Q: What does PBEsol+DMFT give for Mg3Cu3S4Te2 (P3m1) (at 4 GPa)?
A: The electronic specific heat coefficient is 15.74 mJ/(mol K²).

Task: estimate the PBEsol+DMFT result for Fe4CoNiSn6 (Immm).
Answer: electronic specific heat coefficient 195.5 mJ/(mol K²)

Q: What does PBEsol+DMFT give for TiAg2Al (Fm-3m) (on the lattice of TiCu2Al)?
A: The electronic specific heat coefficient is 5.520 mJ/(mol K²).

Q: What does PBEsol+DMFT give for TaMoGe2Si2 (C2/m)?
A: The electronic specific heat coefficient is 4.164 mJ/(mol K²).

Q: What does PBEsol+DMFT give for VFeCoZn (F-43m)?
A: The electronic specific heat coefficient is 2.412 mJ/(mol K²).

Task: estimate the PBEsol+DMFT result for VPdS2 (P-6m2).
Answer: electronic specific heat coefficient 8.848 mJ/(mol K²)

Task: estimate the PBEsol+DMFT result for C11b niobium disilicide (NbSi2).
Answer: electronic specific heat coefficient 2.253 mJ/(mol K²)
In the lab, NbSi2 (P6222) shows a Sommerfeld coefficient of 3.45 mJ/(mol K²) (low-temperature specific heat).

Q: What does PBEsol+DMFT give for the Ni5Ge (100) surface (C2/m) (thickness t = 7.4 Å)?
A: The electronic specific heat coefficient is 49.740 mJ/(mol K²).

Task: estimate the PBEsol+DMFT result for antiperovskite Cr3GaN (Pm-3m).
Answer: electronic specific heat coefficient 22.780 mJ/(mol K²)

Task: estimate the PBEsol+DMFT result for MnGa4 (Im-3m) (remark: not the ground state).
Answer: electronic specific heat coefficient 18.960 mJ/(mol K²)
In experiments on it, the Sommerfeld coefficient is 9.15 mJ/(mol K²) (at low temperatures, by relaxation calorimetry, on several crystals glued together).

Task: estimate the PBEsol+DMFT result for the CoIn (10-11) surface (P6/mmm) (thickness t = 10.4 Å).
Answer: electronic specific heat coefficient 26.40 mJ/(mol K²)

Task: estimate the PBEsol+DMFT result for ScNiGa2 (Cmcm).
Answer: electronic specific heat coefficient 3.436 mJ/(mol K²)

Q: What does PBEsol+DMFT give for HfMoSi (P-62m)?
A: The electronic specific heat coefficient is 9.654 mJ/(mol K²).

Q: What does PBEsol+DMFT give for NaFeP (P4/nmm) (under 1.5 GPa)?
A: The electronic specific heat coefficient is 3.723 mJ/(mol K²).

Q: What does PBEsol+DMFT give for Ni4Al (I4/m)?
A: The electronic specific heat coefficient is 17.440 mJ/(mol K²).

Q: What does PBEsol+DMFT give for CoSc2O (R-3m) (-2% uniaxial deformation along [0001])?
A: The electronic specific heat coefficient is 8.100 mJ/(mol K²).

Q: What does PBEsol+DMFT give for Mo2CoP (Amm2)?
A: The electronic specific heat coefficient is 2.440 mJ/(mol K²).

Task: estimate the PBEsol+DMFT result for FeNiSe2 (Pnnm).
Answer: electronic specific heat coefficient 27.648 mJ/(mol K²)

Q: What does PBEsol+DMFT give for HfZr2Fe9 (R-3m)?
A: The electronic specific heat coefficient is 207.4 mJ/(mol K²).

Q: What does PBEsol+DMFT give for VW (Pm-3m) ((1,1) superlattice)?
A: The electronic specific heat coefficient is 4.654 mJ/(mol K²).

Q: What does PBEsol+DMFT give for La2NiGa (R3m)?
A: The electronic specific heat coefficient is 13.228 mJ/(mol K²).

Task: estimate the PBEsol+DMFT result for NiSb4Te7 (P-3m1) (at 4 GPa).
Answer: electronic specific heat coefficient 18.72 mJ/(mol K²)

Q: What does PBEsol+DMFT give for TiVN2 (R-3m) (biaxially strained by -0.75% in the (0001) plane)?
A: The electronic specific heat coefficient is 9.556 mJ/(mol K²).

Task: estimate the PBEsol+DMFT result for the WPd12 (001) surface (Im-3) (thickness t = 3.7 Å).
Answer: electronic specific heat coefficient 8.75 mJ/(mol K²)